Computed values

With r2SCAN with HSE06 band edges, we obtain for GaSb (001) with an Ir overlayer (remark: this method failed a lab check: a barrier's change between two contacts on one III–V crystal; this method failed a lab check: a barrier's change between two nitrides or other such compounds on Si or Ge) an n-type Schottky barrier height of 0.577 eV and a p-type Schottky barrier height of -0.0394 eV.

With r2SCAN+rVV10, we obtain for Y6SiP2Te3 [C2/m] a G of 49.3 GPa, an elastic modulus of 121 GPa, a Poisson ratio (ν) of 0.23, a ρ of 5.32 g/cm3, a hydrostatic bulk modulus of 75.1 GPa and a Ranganathan–Ostoja-Starzewski anisotropy index of 0.76.

Calculations on monoclinic Ba6Sc2Ga4O15 [P2/c, monoclinic] with r2SCAN shifted to the HSE06 gap yield a long-wavelength refractive index of 1.90, a high-frequency dielectric constant of 3.60, a refractive index n (λ = 589 nm) of 1.93, an optical birefringence (λ → ∞) of 0.029, a Δn at 589 nm of 0.031 and a νd of 40.

Calculations on triclinic C11H16N2O5S [P-1, triclinic] with r2SCAN+rVV10 yield a number of 2p electrons per nitrogen atom in filled states of 2.8, a centre of gravity of the occupied N 2p states with respect to the top of the valence band of -6.65 eV, a number of 3p electrons per sulfur atom in filled states of 2.7 and a centre of gravity of the occupied S 3p states with respect to the top of the valence band of -4.30 eV.

With PET-MAD-S 1.6 (machine-learned potential), we obtain for chalcopyrite CdGeP2 [I-42d, tetragonal] a lowest optical phonon frequency at Γ (imaginary shown as negative) of 66.12 cm⁻¹.

Calculations on triclinic RbAg2ThCl8 [P-1, triclinic] with r2SCAN+rVV10 yield a total magnetic moment per atom of 0.00 μ_B/atom.

Calculations on Bi12SiO20 [I23] with RPBE yield a formation energy of -1.21 eV/atom.

Calculations on Hf3N2 [Immm] with r2SCAN+rVV10 yield a bulk modulus B0 of 219 GPa.

With r2SCAN+rVV10, we obtain for K7AuH5 [Cmcm] a resistivity–mean free path product along the worst axis of 460 ×10⁻¹⁶ Ω m².

With DFT-HSE06, we obtain for interstitial V in VO(PO4) [P4/n] (remark: further charges may be stable) a (4+/2+) CTL above the VBM of 1.27 eV, a (4+/2+) CTL below the CBM of 1.83 eV, a (2+/0) CTL above the VBM of 1.48 eV and a (2+/0) CTL below the CBM of 1.62 eV.

With DFT-r2SCAN, we obtain for K4Rh3IrO8 [R-3m] a number of 2p electrons per oxygen atom in filled states of 4.9 and a centre of gravity of the occupied O 2p states with respect to the top of the valence band of -4.43 eV.

Calculations on orthorhombic Ni6GaAl5 [Cmmm, orthorhombic] with DFT-PBEsol yield a mean atomic volume of 11.7 Å^3/atom.

With DFT-r2SCAN, we obtain for orthorhombic BaPbSi2O6 [Cmcm, orthorhombic] an elastic tensor component C44 of 35.8 GPa, an elastic tensor component C55 of 30.6 GPa and an elastic tensor component C66 of 16.9 GPa.

Calculations on orthorhombic Li2GeO3 [Cmc2_1, orthorhombic] with DFT-HSE06 yield a computed energy gap of 5.67 eV. In experiments on it, the optical gap is 6.0 eV.

Calculations on orthorhombic CdPd2PtO6 [Cmmm, orthorhombic] with DFT-r2SCAN yield an absorptance averaged over the solar spectrum in the opaque limit of 56 %, a daylight transmittance of a 10 nm film of 32 %, a bandwidth of hyperbolic dispersion of 0.00 eV and a mean imaginary part of the interband dielectric function from 800 to 2500 nm of 10.

Calculations on Sc4MgCu [P4/mmm] with DFT-r2SCAN yield an ωp of 3.02 eV, a root-mean-square Fermi velocity of 3.25 ×10⁵ m/s, a ρ0λ product of 18.9 ×10⁻¹⁶ Ω m², a minimum plasma energy ħω_p of 2.35 eV, a Drude plasma energy (maximum over directions) of 3.31 eV and a figure of merit ρλ along the optimal transport axis of 16.4 ×10⁻¹⁶ Ω m².